r²SCAN predicts that a random alloy of Ti5Ge0.75Ga2.25 [P63/mcm] has an average Ti–Ge nearest-neighbor distance of 2.70 Å, an average Ti–Ga nearest-neighbor distance of 2.71 Å, a mean separation between nearest-neighbor germanium atoms of 3.16 Å, an average Ge–Ga nearest-neighbor distance of 3.12 Å and a mean separation between nearest-neighbor gallium atoms of 3.08 Å.
r²SCAN with HSE06 band edges predicts that a LaRu2/3C-SiC(110) Schottky contact (remark: this method failed its lab check) has an n-type Schottky barrier height of 0.19 eV and a p-type Schottky barrier height of 2.04 eV.
r²SCAN gives orthorhombic CuZr6N4 [Cmcm, orthorhombic] a small-sphere absorption in water over the 400–700 nm range of 22 μm²/μm³ and a small-sphere absorption in water over the 700–1350 nm range of 5.1 μm²/μm³.
r²SCAN+rVV10 with HSE06 band edges predicts that Co(0001)/Li2O(111) has an n-type Schottky barrier height of 4.95 eV.
HSE06 gives a neutral Ni-on-Cr antisite in Ag2NiCr2Se6 [C2/m] (33-atom cell) a net μ_spin per cell of 1.508 μ_B and a maximum spin magnetic moment on a single atom of 3.112 μ_B.
HSE06 predicts that monoclinic Pb4Cd2Te5Se [C2/m, monoclinic] (biaxial ε_∥ = -2%, (001) plane) has a mean atomic volume of 31 Å^3/atom.
G0W0@r²SCAN (with r²SCAN's spin-orbit coupling added) gives La3CI5 [P-1] a calculated G0W0+SOC direct band gap of 0.82 eV and a calculated energy difference between the lowest direct and fundamental quasiparticle gaps (G₀W₀ including spin–orbit coupling) of 0.10 eV.
r²SCAN+U+rVV10 gives cubic Cs2NaVCl6 [Fm-3m, cubic] a μ_V of 1.75 μ_B.
r²SCAN+rVV10 predicts that tetragonal TlAg2GaTe4 [I-4, tetragonal] has a thallium 6s occupation number per atom of 1.4, an occupied Tl 6s band centre relative to the VBM of -6.78 eV, a thallium 6p occupation number per atom of 1.6, a silver 4d occupation number per atom of 9.9, an occupied Ag 4d band centre relative to the VBM of -3.97 eV and a gallium 4s occupation number per atom of 1.2.
r²SCAN+rVV10 gives tetragonal Cs2AmCl4 [I4/mmm, tetragonal] an effective density of states in the valence band at 300 K of 2e+20 cm^-3 and a separation of the two highest valence bands in the VBM spin channel of 0.00 eV.
r²SCAN gives Fe4Ru8GaSi3 [R-3m] an electric field gradient V_zz at Ga of 1.03 ×10²¹ V/m², an EFG asymmetry (Ga) of 0.00, a Ga quadrupolar coupling constant C_Q (absolute value) of 4.27 MHz and a highest nuclear quadrupole resonance frequency of gallium of 2.13 MHz.
r²SCAN gives the Ni3Sn-type La3Al(10-10) surface (2 La termination above Al) a γ_surf of 0.8 J m⁻².
r²SCAN+SOC predicts that free holes in cubic Ba2PrSbO6 [Fm-3m, cubic] has a S (300 K, doping 1e+18 cm⁻³) of 761 uV/K, a S (300 K, doping 1e+19 cm⁻³) of 563 uV/K, a S (300 K, doping 1e+20 cm⁻³) of 366 uV/K and a S (300 K, doping 1e+21 cm⁻³) of 177 uV/K.
HSE06 gives monoclinic Cs2UTe3 [C2/m, monoclinic] a calculated smallest valence-to-conduction band separation at the same k-point of 1.93 eV.
r²SCAN gives GdP5 [P21/m] a gadolinium 5d occupation number per atom of 1.9, an occupied Gd 5d band centre relative to the VBM of -2.91 eV, a gadolinium 4f occupation number per atom of 7.1, an occupied Gd 4f band centre relative to the VBM of -5.23 eV, a phosphorus 3p occupation number per atom of 3.5 and an occupied P 3p band centre relative to the VBM of -3.86 eV.
r²SCAN predicts that rhombohedral La2Au6Ga3 [R-3c, rhombohedral] has a formation energy of -0.7 eV atom⁻¹.
PET-OMAD-S (machine-learned potential) gives wolframite-type MgWO4 [P2/c, monoclinic] (biaxial ε_∥ = +1.6%, (001) plane) a strain energy E_s of 4.100 meV atom⁻¹ and an avg. in-plane stress (+ = tension) of 3.621 GPa.
r²SCAN predicts that Ca2AuGe3 [Fmmm] has an ε_1 at 633 nm of 13 and an optical dielectric constant (imaginary part, 633 nm) of 14.
r²SCAN predicts that monoclinic Gd5O4(SeO3)2Br3 [C2/m, monoclinic] has a bromine 4p occupation number per atom of 5.5, an occupied Br 4p band centre relative to the VBM of -0.93 eV, an oxygen 2p occupation number per atom of 4.8 and an occupied O 2p band centre relative to the VBM of -2.55 eV.
r²SCAN predicts that tetragonal ThRu2Ge2 [I4/mmm, tetragonal] has a calculated band gap including spin-orbit coupling of 0.00 eV.
PBEsol gives tetragonal PdNiSi [P4/nmm, tetragonal] (same cell size and shape as PdNiGe) a ρλ along the c-axis of 32.14 10⁻¹⁶ Ω m².
r²SCAN+rVV10 gives orthorhombic Ba11Ga9C60 [Amm2, orthorhombic] a mass per unit volume of 3.92 g cm⁻³, an energy relative to competing phases of 45 meV atom⁻¹, a cohesive energy per atom of 6.59 eV atom⁻¹ and a density of states at the Fermi level of 0.26 per eV per atom.
r²SCAN+rVV10 gives CsAg2AuTe2 [C2/m] a mean atomic volume of 30 Å^3/atom.
r²SCAN+rVV10 predicts that amorphous As30Sb24Te26Se20 (remark: a learned potential made the glass) has a high-frequency relative permittivity (ε_∞) of 15.1 and a static dielectric constant ε_0 of 33.3.
r²SCAN+rVV10 gives BaSc2Te4 [Cmcm] a Sc quadrupolar coupling constant C_Q (absolute value) of 13.4 MHz and a highest nuclear quadrupole resonance frequency of scandium of 2.85 MHz.
r²SCAN gives rhombohedral Cr2(CN2)3 [R-3c, rhombohedral] (temp. 600 K) a volumetric heat capacity at constant volume of 3.02 MJ/(m³ K).
HSE06 gives hexagonal AlSb [P63/mmc, hexagonal] (biaxial ε_∥ = -2%, (0001) plane) a mean atomic volume of 23 Å^3/atom. In experiments on unstrained AlSb (F-43m), the volume is 28.86 Å³/atom (diffraction).
r²SCAN+rVV10 gives the α-Ta(110)/monazite-type LaVO4(010) interface a shortest interfacial contact distance of 2.12 Å and an interfacial dipole energy of 1.19 eV.
r²SCAN+U and HSE06 predicts that orthorhombic Cr5O12 [Pbcn, orthorhombic] has an ε_s of 8.
r²SCAN+rVV10 predicts that YZn2 [Fd-3m] has a formation energy of -0.4 eV atom⁻¹. In experiments on YZn2 (Imma), the formation enthalpy is -143.8 kJ/mol (powder, 298 K, zinc vapour pressure by dew point).
r²SCAN+D3(BJ) gives trigonal HfSnS2Se2 [P-3m1, trigonal] (biaxial ε_∥ = -1%, (0001) plane) an a-axis length of 3.666 Å, a c-axis length of 12.17 Å, a mass per unit volume of 6.087 g cm⁻³, an average nearest-neighbor distance of 2.608 Å, a shortest center-to-vertex distance in the S coordination polyhedron of 2.571 Å and a distance from sulfur to the furthest atom in its first coordination sphere of 2.571 Å.
PBEsol gives monoclinic Ga5AlN2As4 [Cm, monoclinic] (uniaxially strained by -1.5% along [001]) (remark: doubtful: the average over energy may be far from the value at the Fermi level itself, and can even change the other way) an electronic DOS in a window of about ±0.4 eV centered on the Fermi energy of 0.043 states/eV per atom.